{"formula": "Ag13OsO6 (Fm-3c, 160 atoms per cell, diffraction)", "source": "measured", "unit cell volume": "2285 Å³, or 14.28 Å³ per atom"}
{"formula": "C16H15O4S (P-1, 72 atoms per cell, 100 K, diffraction)", "source": "measured", "unit cell volume": "704.5 Å³, or 9.78 Å³ per atom"}
{"formula": "PbO (Pbcm, 8 atoms per cell, diffraction)", "source": "measured", "unit cell volume": "153.8 Å³, or 19.22 Å³ per atom"}
{"formula": "IrAl (B2, Pm-3m, Z = 1, Ir-rich, nominal 49 at.% Al, powder metallurgy alloy, XRD)", "source": "measured", "unit cell volume": "26.65 Å³, or 13.33 Å³ per atom"}